First-principles data

We ran LDA on Fe(CN)2 in #162 (remark: the magnetic order is undecided) and found that its magnetic moment is 0.0 μ_B/atom.

We ran r2SCAN+U on sodium chromium oxide in #160 and found that its magnetic moment is 0.0 μ_B/atom.

We ran LDA (VWN) on B2 TiRu in #221 and found that its DOS near EF (about ±0.2 eV) is 0.276 states/eV per atom and its mean Fermi speed is 6.669 10⁵ m/s.

When Bi5F in #119 is calculated with r2SCAN+rVV10, the planar-surface αs is 11 %, the plasmonic quality factor −ε1/ε2 at 633 nm is 0.75 and the reflectance at 633 nm is 90 %.

We ran GGA-PBEsol on zinc-blende cadmium(II) telluride in #216 and found that its directionally averaged hole effective mass (harmonic mean) is 0.136 m_e. In the lab, CdTe (F-43m) shows a hole mass of 0.72 mₑ (of the heavy hole).

We ran PET-MAD-S 1.6 (machine-learned potential) on TiWCuAl in #216 (remark: without LO-TO splitting) and found that its maximum zone-center phonon frequency (no LO-TO splitting) is 283 1/cm.

We ran GGA-PBE on Rb2GeAs2 in #72 and found that its theoretical density is 3.74 g cm⁻³, its energy above the convex hull of competing phases is -49 meV per atom and its cohesion energy is 2.64 eV atom⁻¹.

We ran PET-OMAD-S (machine-learned potential) on PbCdSe2 in #166 and found that its elastic stiffness coefficient c44 is 28.97 GPa, its Poisson's ratio (Voigt–Reuss–Hill average) is 0.316, its polycrystalline longitudinal sound velocity is 3.363 km s⁻¹, its transverse elastic wave velocity in the polycrystal is 1.745 km s⁻¹ and its ΘD (elastic) is 198.3 K.

We ran r²SCAN on NaCaSb in P63/mmc and found that its electronic part of the relative permittivity (εel) is 8.78.

When hexagonal vanadium diboride is calculated with GGA-PBE, the average volume per atom is 8 Å³/atom. In the lab, it shows a volume of 7.82 Å³/atom (diffraction).

We ran GGA-PBEsol on Cd3Ag2Cu7 in #115 (on the lattice of Au3Ag2Cu7) and found that its calculated band gap is 0.0 eV.

When RbLi2AcF6 in #123 is calculated with r²SCAN, the calculated band gap is 8.0 eV.